First-principles data

With r2SCAN, we obtain for ScZr2Ir3 intermetallic in P4/mmm an energy above the convex hull of 76 meV/atom, a cohesive energy of the solid of 7.08 eV per atom, an electronic DOS g(EF) of 0.60 per eV per atom, an unrenormalised electronic heat capacity coefficient of 8.46 mJ/(mol K²), a ρ_calc of 12.73 g cm⁻³ and a DFT+SOC formation energy of -0.932 eV per atom. With r²SCAN+U+rVV10, we obtain for the sodium silver manganese bromide NaAg2MnBr6 in R3 an energy above the convex hull of 31 meV/atom, an electronic DOS g(EF) of 0.52 per eV per atom, an unrenormalised electronic heat capacity coefficient of 12.2 mJ/(mol K²) and a ρ_calc of 4.85 g cm⁻³. When Bi4Se3 (R-3m) is measured, the standard entropy is 391 J/(mol K) (powder, 298 K, EMF of concentration cells). With r²SCAN+rVV10, we obtain for laitakarite (Bi4Se3) in R-3m an entropy of lattice vibrations at 50 K of 74.2 J/(mol K), an entropy of lattice vibrations at 100 K of 163.1 J/(mol K), an entropy of lattice vibrations at 200 K of 273.7 J/(mol K), an entropy of lattice vibrations at 298 K of 341.6 J/(mol K), an entropy of lattice vibrations at 600 K of 462.7 J/(mol K) and an entropy of lattice vibrations at 1000 K of 551.6 J/(mol K). With PBEsol+DMFT, we obtain for Nb2CoIrNi8 intermetallic in P-4m2 a γel of 126.8 mJ/(mol K²). With r2SCAN, we obtain for Ca3MgRh intermetallic in C2/m an energy above the convex hull of 77 meV/atom, a cohesive energy of the solid of 2.89 eV per atom, an electronic DOS g(EF) of 0.56 per eV per atom, an unrenormalised electronic heat capacity coefficient of 6.60 mJ/(mol K²) and a ρ_calc of 2.85 g cm⁻³. Calculations on the manganese nickel phosphide MnNi5P in P4/mmm with r2SCAN yield an energy above the convex hull of 18 meV/atom, a cohesive energy of the solid of 4.61 eV per atom, an electronic DOS g(EF) of 0.48 per eV per atom, an unrenormalised electronic heat capacity coefficient of 7.84 mJ/(mol K²) and a ρ_calc of 7.93 g cm⁻³. With r2SCAN, we obtain for the chromium aluminum boride Cr2AlB6 in P6/mmm an energy above the convex hull of 24 meV/atom, a cohesive energy of the solid of 5.55 eV per atom, an electronic DOS g(EF) of 0.19 per eV per atom, an unrenormalised electronic heat capacity coefficient of 3.96 mJ/(mol K²) and a ρ_calc of 4.58 g cm⁻³. With PET-OMAD-S (machine-learned potential), we obtain for ordered Ga0.4Al0.6P in C2 a min. optical phonon freq. at Γ (imag. as negative) of 111.3 cm-1, a mean linear expansion coefficient α at 300 K of 3.447 ppm/°C, an overall Grueneisen parameter (T = 300 K) of 0.484, a Cp (300 K) of 42.50 J/(mol K) and an entropy (298.15 K) of 47.46 J/(mol K).